Computed values

LiAg3Cl6 (Cmmm)
functional: r2SCAN
field gradient Vzz (Li): 0.14 ×10²¹ V/m²
field gradient's asymmetry (Li): 0.06
quadrupole coupling size (Li): 0.138 MHz
highest NQR line (Li): 0.069 MHz

AuCl3 (P21/c), P = 8 GPa
functional: r2SCAN+D3(BJ)
longest distance from Au to its first shell of neighbours: 2.333 Å
change in volume: -22.12 %

L10 CuPd (P4/mmm)
functional: MEAM (force field)
volume: 12.7 Å³/atom
experiment: CuPd (Pm-3m): volume 13.34 Å³/atom (diffraction)

Co3PtZr2Ge4 (P-4m2)
functional: r2SCAN
density: 9.350 g/cm³
mean distance to the nearest neighbour: 2.428 Å
lattice constant a: 3.946 Å
lattice constant c: 9.636 Å
mean distance from Ge to its 4 nearest neighbours: 2.339 Å

CrAsS (P213)
functional: r2SCAN+SOC
orbital moments (spins along a, Cr): -0.017 μB

monoclinic HfO2, complex formed by Ba substituting for Hf and Ca substituting for Hf
functional: r2SCAN
remark: the host may rearrange around Ba_Hf–Ca_Hf(-2)
transition level above valence band (-2/-4): 1.53 eV

spinel CdDy2S4, (111)-oriented surface, terminated by half a plane of Dy, with Cd beneath
functional: r2SCAN+rVV10
outer atoms move out from slab middle (Dy): -0.31 Å

AuGdOS (Cmme)
functional: PBEsol
magnetic moment: 1.75 μB/atom

AlB2N2P (P3m1)
functional: WC
computed band gap: 0.21 eV

CoNbB3 (Cmcm)
functional: r2SCAN
plasma frequency: 3.87 eV
rms Fermi velocity: 4.34 ×10⁵ m/s
resistivity times mean free path: 15.2 ×10⁻¹⁶ Ω m²
lowest plasma frequency: 3.20 eV
highest plasma frequency: 4.55 eV
resistivity times mean free path along best axis: 11.1 ×10⁻¹⁶ Ω m²

Bi3SbS6 (Cmc21), 121Sb Mössbauer spectrum
functional: r2SCAN+rVV10
isomer shift against InSb (Sb): -6.30 mm/s
quadrupole coupling (Sb): 6.27 mm/s
field gradient Vzz (Sb): -14.3 ×10²¹ V/m²
field gradient's asymmetry (Sb): 0.29

Pd5AuIn6 (P2/m), (001) surface, 7.0 Å film
functional: r2SCAN
remark: doubtful: it includes the strain energy of another functional's geometry
surface energy: 0.77 J/m2